DFT results

- Ti2PTe in R3m: r²SCAN optical dielectric constant (real part, 633 nm) 3.7, dielectric loss factor ε″ at 633 nm wavelength 12
- Ag2CaGeS4 in I222: r²SCAN ratio of bulk to shear moduli (K/G) 3.48, longitudinal wave velocity 3.69 km s⁻¹, shear sound velocity 1.68 km s⁻¹, Debye velocity 1.89 km s⁻¹, Debye temperature TD 202 K, minimum lattice thermal conductivity κ_min 0.50 W m⁻¹ K⁻¹
- Ti2ZrC2 in R-3m: r²SCAN mean atomic volume 13.4 Å3/atom
- AuP2O6 in C2/c: r²SCAN electric field gradient Vzz at P -6.93 ×10²¹ V/m², P-site field-gradient asymmetry parameter 0.67
- C4H8ClLiO2 in P2_12_12_1: r2SCAN+rVV10 shifted to the HSE06 gap na(589 nm) 1.59, refractive index nb at 589 nm 1.56, RI at 589 nm (along c) 1.56
- CuMgCa4 in F-43m: r²SCAN per-atom electron population of the occupied Cu(3d) states 9.9, normalized first moment of the occupied Cu 3d projected density of states about EF -2.92 eV
- Au2SrSb2 in P4/nmm: r2SCAN+rVV10 calculated density 9.45 g/cm^3
- AgCd2AlS4 in Cm: HSE net magnetization 0.00 Bohr magnetons per atom
- YCrO3(001)/GaP(110) stack: r2SCAN+rVV10 with HSE06 band edges band offset VBM(YCrO3) − VBM(GaP) -1.53 eV, band offset CBM(YCrO3) − CBM(GaP) 0.69 eV
- Fe2RuI8 in C2/m: r2SCAN+U+rVV10 E(VB) − E(VB−1) in the spin channel of the valence-band maximum 0.20 eV
- AlZnCuNi in P4mm, using the PdCuZnAl cell parameters: HSE near-Fermi-level density of states (DOS, window half-width ≈ 0.2 eV) 0.269 states/eV per atom, average Fermi velocity 10.56 10⁵ m/s
- Ag2Tl2SeS in P4mm, 1/1 superlattice: MS2 mean atomic volume 23.9 Å3/atom
- Ir2La2Si2C in C2/m, Ir-193 Mossbauer data: r²SCAN chemical isomer shift of Ir relative to iridium metal 0.66 mm/s
- IrLa4Te2S in P2/m: r2SCAN+rVV10 Im ε_inter at ħω = 3 eV 9.8, Im ε_inter at ħω = 5 eV 9.6
- γ''-NbNi3 in I4/mmm, +1% uniaxial strain along [110]: r2SCAN+SOC mean atomic volume 12.1 Å3/atom; vs measured: unstrained NbNi3 (I4/mmm): volume 12.14 Å³/atom (diffraction)
- Mo4AlTe4Se4 in F-43m: r2SCAN shifted to the HSE06 gap n(0) 3.44, high-frequency dielectric constant 11.8, index of refraction n for 589 nm light 3.78, direct absorption onset at α = 1 μm⁻¹ 1.05 eV, calculated offset of the absorption onset above the band gap 0.18 eV, direct absorption onset at α = 10 μm⁻¹ 1.84 eV